Calculated properties

[DFT (LDA)] cuprostibite (Cu2Sb): ΔH_f = 0.02 eV per atom; vs experiment: formation enthalpy -12 kJ/mol (thermochemical compilation)
[DFT-PBEsol] 1T-NbTe2 (P-3m1): lowest optical phonon frequency at Γ (imaginary shown as negative) = 111.1 cm-1
[DFT (r2SCAN)] TaNb2O3 (P4/mmm): ρ_calc = 9.20 g/cm3, energy above the lowest-energy combination of other phases = 5 meV/atom, E_coh = 7.09 eV per atom, DOS at the Fermi level = 0.32 per eV per atom
[DFT (r2SCAN)] Rh2VGa (Fm-3m): largest atom-resolved magnetic moment = 1.61 Bohr magnetons, μ_0M = 0.00 T, spin polarization ratio at the Fermi energy (absolute value) = 0.0 %, energetic preference for ferromagnetism over the lowest-lying alternative ordering = -5 meV per magnetic atom
[HSE06 (with r2SCAN's spin-orbit coupling added)] CsYCdSe3 (Cmcm), gap: HSE06, wavelength: 589, thickness: 500: calculated band gap with SOC = 3.00 eV, calculated lowest direct gap minus fundamental gap (SOC included) = 0.00 eV; vs experiment: optical gap 2.54 eV (for light along the 11.1 Å axis, at an unstated temperature, by optical absorption, on a single crystal)
[hybrid DFT (HSE06)] Cu3BrCl2 (Cmc21): calculated band-gap energy = 2.42 eV
[DFT (r2SCAN)] KB6 (Pm-3m): net magnetic moment μ = 0.00 μB/atom
[PET-OMat-S+D3(BJ) (machine-learned potential)] WMoS2Se2 (Cm), two-dimensional structure, 1 ML: cleaving energy = 0.53 J m-2
[GFN1-xTB (tight binding)] 3C-SiC (F-43m), biaxial ε_∥ = +1.5%, (110) plane: calculated min. direct gap = 3.680 eV; vs experiment: unstrained SiC (3C, F-43m): smallest direct gap 6.0 eV (298 K)
[rev-vdW-DF2] As (Cmce), two-dimensional structure, 5-layer (remark: doubtful: the k-mesh, or the interpolation on it, may be too coarse): cleaving energy = 0.51 J m-2
[r2SCAN+U] Rb2FeCl4 (I4/mmm): volume = 29.0 Å³/atom
[hybrid DFT (HSE06)] Li2NiF4 (P1): calculated band-gap energy = 5.84 eV
[r2SCAN+rVV10] NaGd4As3S2 (R-3m): ρ_calc = 6.35 g/cm3, energy above the lowest-energy combination of other phases = 74 meV/atom, E_coh = 5.19 eV per atom, DOS at the Fermi level = 0.05 per eV per atom
[hybrid DFT (HSE06)] Ruddlesden-Popper Ba2PbO4: calculated E_g (direct) = 3.15 eV
[PET-OMAD-S (machine-learned potential)] BeH2 (P3121): lowest optical phonon frequency at Γ (imaginary shown as negative) = 253.3 cm-1
[DFT (r2SCAN)] ScAl2O3N (R3m): ρ_calc = 3.67 g/cm3
[DFT (r2SCAN)] YAgS2 (P3m1): volume = 23.4 Å³/atom
[r2SCAN+rVV10, for the best-conducting or the mean polarisation] rock-salt ZnTe (Fm-3m): lowest plasmon excitation energy (polarization-averaged or polarized along the best-conducting direction) = 1.25 eV
[DFT-PBE] Mn2Pt3 (I4/mmm): ΔH_f = -0.40 eV per atom
[DFT (r2SCAN)] 9R Li (R-3m): N(E) within ~0.4 eV of E_F = 0.436 states/eV per atom, Drude plasma energy ħω_p averaged over directions = 6.757 eV, in-plane Drude plasma frequency = 6.672 eV, ħω_p,c = 6.923 eV, orientation-averaged ρλ product = 9.855 10⁻¹⁶ Ω m², in-plane ρλ product = 9.959 10⁻¹⁶ Ω m²; vs experiment: Li (Im-3m): plasma energy 6.4 eV (Drude fit to optical data), plasma energy 6.4 eV (by fitting optical data)
[MACE-MPA-0 (machine-learned potential)] K2SrC2O6 (R-3m): Hill shear modulus = 19.68 GPa, modulus of elasticity (Hill average) = 50.65 GPa, elastic stiffness coefficient c11 = 100.2 GPa, elastic stiffness coefficient c12 = 37.20 GPa, elastic stiffness coefficient c13 = 20.72 GPa, elastic stiffness coefficient c33 = 40.80 GPa
[hybrid DFT (HSE06)] CoCO3 (R-3c), +3% axial strain in the [0001] direction: calculated min. direct gap = 4.842 eV, largest atomic spin magnetic moment = 2.751 Bohr magnetons
[PET-OMAD-S (machine-learned potential)] ZnCd3Se4 (P-43m): transverse elastic wave velocity in the polycrystal = 1.800 km s⁻¹, θ_D from the mean sound velocity = 201.8 K
[a fit to the RPA's screening (on r2SCAN's bands)] BaP2O6 (P1): screening parameter = 1.39 Å⁻¹